What is the ionization potential of Fr? It is 4.07 eV. The ionization potential of Ra is 5.28 eV. The ionization potential of Ac is 5.38 eV. The measured ionization potential of Th is 6.31 eV. The ionization potential of the U atom is 6.19 eV. The measured ionization potential of Np is 6.27 eV. The element Pu has an ionization potential of 6.03 eV. What is the ionization potential of Am? It is 5.97 eV. Cm's ionization potential is 5.99 eV. The element Bk has an ionization potential of 6.20 eV.